Simulation summary

Compound & Symmetry & Case & Functional & Remark & Result & experiment \\
\hline
Pt3Pb2Se2 & Pmmn & - & r²SCAN+rVV10 & - & formation energy -0.40 eV atom⁻¹ & - \\
Ta2Tc3Zr & No. 164 & - & r²SCAN & - & formation energy -0.52 eV atom⁻¹ & - \\
HgSO4 & Pmn21 & - & GGA-PBEsol & - & volume per atom 12.8 Å3/atom & volume 12.59 Å³/atom (diffraction) \\
Au2HgTl2Bi & Fmm2 & - & r²SCAN & - & volume per atom 25.0 Å3/atom & - \\
tausonite (strontium titanate) & - & La dopant on a Sr site, 25% La-doped & GGA-PBE & doubtful: the cells may be in different spin or electronic states, so their differences needn't come from the stated change & computed maximum gap around the Fermi energy 2.192 eV & undoped SrTiO3 (Pm-3m): band gap 3.2 eV (powder, photoelectrochemical photocurrent spectrum) \\
BiSbSr4 & No. 107 & - & SevenNet-0 (machine-learned potential) & - & formation energy -0.84 eV atom⁻¹ & - \\
Sr3(AsO4)2 (strontium arsenate) & No. 166 & - & HSE & - & computed direct band gap 6.21 eV & - \\
BrCLaO4 & No. 38 & - & derived from G₀W₀@HSE06 & - & G0W0 correction to the HSE06 band gap 1.94 eV & - \\
MnAl (manganese aluminum) & No. 221 & Cd dopant on an Al site, 1/16 substitution & GGA-PBEsol & - & a-axis lattice constant 2.932 Å; average bond length at the dopant site (8 nearest neighbors) 2.604 Å; atomic volume change ΔΩ/Ω_0 1.859 % & - \\
CdPtSb & No. 216 & - & a learned potential, on a structure that the potential relaxed and DFT didn't & - & MLIP-relaxed volume (no DFT relaxation) 21.30 Å3/atom; formation energy from a machine-learning potential on its own relaxed structure without DFT relaxation -0.376 eV atom⁻¹; MLP-predicted formation energy with respect to competing phases for a structure relaxed by the MLP only, without DFT 60 meV/atom & - \\
Al2As2InSb & No. 119 & - & GGA-PBEsol & - & elastic constant C13 45.62 GPa; elastic constant C33 87.25 GPa; elastic constant C44 40.24 GPa; ν_VRH 0.278; Vickers hardness H_V from an empirical formula 4.701 GPa; polycrystalline P-wave velocity 4.708 km/s & - \\
LaPt5 & No. 191 & - & r²SCAN & - & volume per atom 18.7 Å3/atom & volume 18.42 Å³/atom (diffraction) \\
CsAlI4 (cesium tetraiodoaluminate) & No. 180 & - & GGA-PBE & - & formation energy -1.04 eV atom⁻¹ & - \\
rock-salt HfN & Fm-3m & +2.4% biaxial strain in the (110) plane & GGA-PBE & - & volume per atom 12.0 Å3/atom & unstrained HfN (Fm-3m): volume 11.53 Å³/atom (diffraction) \\
MgSnO3 & R32 & - & LDA & - & volume per atom 11.2 Å3/atom & - \\
SrO (strontium oxide) & No. 194 & - & r²SCAN & - & computed direct band gap 3.03 eV & SrO (NaCl type, Fm-3m): smallest direct gap 5.79 eV (single crystal, 2 K, direct gap at X point) \\
CrH6Li2 & No. 189 & - & r²SCAN & - & net magnetic moment μ 0.00 μ_B/atom & - \\
Cu3MnO5 & C2221 & - & r²SCAN & - & formation energy -0.98 eV atom⁻¹ & - \\
BiNi9 & No. 12 & - & r²SCAN & - & formation energy 0.03 eV atom⁻¹ & - \\
rock-salt ScAs & Fm-3m & +1% biaxial strain in the (001) plane & PET-OMAD-S (machine-learned potential) & - & volume per atom 20.2 Å3/atom & unstrained ScAs (Fm-3m): volume 20.39 Å³/atom (diffraction) \\
As2GeLu3Ru3 & No. 189 & - & r²SCAN & - & formation energy -1.02 eV atom⁻¹ & - \\
alpha-sodium disulfide & - & - & r²SCAN & - & static ε_r 6.5 & - \\
Ba2PdWO6 & Fm-3m & - & GGA-PBE & - & maximum atomic magnetic moment μ_max 1.09 μB; J_s 0.00 T; FM stabilisation energy against the most favourable competing order -162 meV per magnetic atom & - \\
Bi4O4STe & No. 129 & superlattice with a 2 + 2 repeat & GGA-PBE & - & DOS near E_F (about ±0.4 eV) 0.052 states/eV per atom & - \\